DFT results

We ran DFT-r2SCAN on La₅Cu₂Sb [No. 140] and found that its energy above hull is 44 meV/atom, its cohesive energy is 4.19 eV/atom, its states at Fermi level is 0.96 per eV per atom, its unenhanced Sommerfeld coefficient is 18.08 mJ/(mol K²), its density is 6.66 g/cm³ and its formation energy with spin-orbit coupling is -0.447 eV/atom.
When (SiO₂)₀.₈₂₄(B₂O₃)₀.₀₈₈(La₂O₃)₀.₀₈₈ glass is calculated with r²SCAN+rVV10 (remark: a learned potential made the glass), the vibrational entropy at 300 K is 1.86 k_B per atom and the zero-point energy is 101 meV/atom.
We ran PBEsol+DMFT on Mn₄CoGa [No. 12] and found that its electronic heat capacity coefficient γ is 65.10 mJ/(mol K²).
We ran PBEsol+DMFT on Mn2Ga2Si [P-3m1] (-2% biaxial strain in the (0001) plane) and found that its electronic heat capacity coefficient γ is 52.05 mJ/(mol K²).
When MoPtSi [Cmmm] is calculated with PBEsol+DMFT, the electronic heat capacity coefficient γ is 4.326 mJ/(mol K²).
When Sc₂Co₂Sn [No. 65] is calculated with DFT-r2SCAN, the energy above hull is 62 meV/atom, the cohesive energy is 4.55 eV/atom, the states at Fermi level is 0.42 per eV per atom, the unenhanced Sommerfeld coefficient is 5.00 mJ/(mol K²), the density is 6.19 g/cm³ and the formation energy with spin-orbit coupling is -0.394 eV/atom.
We ran DFT-r2SCAN on Ba₃Sr₂In₂ [No. 166] and found that its energy above hull is 28 meV/atom, its cohesive energy is 2.44 eV/atom, its states at Fermi level is 0.80 per eV per atom, its unenhanced Sommerfeld coefficient is 13.23 mJ/(mol K²) and its density is 4.49 g/cm³.
We ran DFT-r2SCAN on Ti6AuBi [Pm-3] and found that its energy above hull is 16 meV/atom, its cohesive energy is 4.50 eV/atom, its states at Fermi level is 0.72 per eV per atom, its unenhanced Sommerfeld coefficient is 13.60 mJ/(mol K²), its density is 8.22 g/cm³ and its formation energy with spin-orbit coupling is -0.274 eV/atom.
When ReOs3 [P63/mmc] is calculated with DFT-r2SCAN, the energy above hull is 0.0 meV/atom, the cohesive energy is 8.07 eV/atom, the states at Fermi level is 0.55 per eV per atom, the unenhanced Sommerfeld coefficient is 5.16 mJ/(mol K²), the density is 22.2 g/cm³ and the formation energy with spin-orbit coupling is -0.091 eV/atom.
When LiRhSn4 [I4/mcm] is calculated with DFT-r2SCAN, the energy above hull is 0.0 meV/atom, the cohesive energy is 3.67 eV/atom, the states at Fermi level is 0.20 per eV per atom, the unenhanced Sommerfeld coefficient is 2.88 mJ/(mol K²), the density is 7.73 g/cm³ and the formation energy with spin-orbit coupling is -0.319 eV/atom.
When BaPdAs [P-6m2] is calculated with r²SCAN+rVV10, the energy above hull is 0.0 meV/atom, the cohesive energy is 4.31 eV/atom, the states at Fermi level is 0.49 per eV per atom, the unenhanced Sommerfeld coefficient is 3.45 mJ/(mol K²) and the density is 6.84 g/cm³.
When SrIrAl₁₁ [No. 12] is calculated with DFT-r2SCAN, the energy above hull is 65 meV/atom, the cohesive energy is 3.99 eV/atom, the states at Fermi level is 0.35 per eV per atom, the unenhanced Sommerfeld coefficient is 10.9 mJ/(mol K²), the density is 4.26 g/cm³ and the formation energy with spin-orbit coupling is -0.262 eV/atom.
When YAg₈Zn₄ [No. 139] is calculated with DFT-r2SCAN, the energy above hull is 3 meV/atom, the cohesive energy is 2.68 eV/atom, the states at Fermi level is 0.35 per eV per atom, the unenhanced Sommerfeld coefficient is 10.7 mJ/(mol K²) and the density is 9.01 g/cm³.
When Bi2(SO4)(TeO3)2 [C2/c] is calculated with DFT-r2SCAN, the isochoric heat capacity (50 K) is 82 J/(mol K), the isochoric heat capacity (100 K) is 153 J/(mol K), the isochoric heat capacity (200 K) is 232 J/(mol K), the isochoric heat capacity (298 K) is 279 J/(mol K), the isochoric heat capacity (600 K) is 339 J/(mol K) and the isochoric heat capacity (1000 K) is 360 J/(mol K).
We ran PBEsol+DMFT on PdCoO₂ delafossite (ε_[0001] = +1%, uniaxial) and found that its electronic heat capacity coefficient γ is 1.492 mJ/(mol K²). In experiments on unstrained PdCoO2 (R-3m), the Sommerfeld coefficient is 1.28 mJ/(mol K²).
We ran DFT-r2SCAN on CaCu₂GaF₈ [No. 12] and found that its energy above hull is 83 meV/atom, its cohesive energy is 4.29 eV/atom, its states at Fermi level is 0.54 per eV per atom, its unenhanced Sommerfeld coefficient is 15.4 mJ/(mol K²) and its density is 4.22 g/cm³.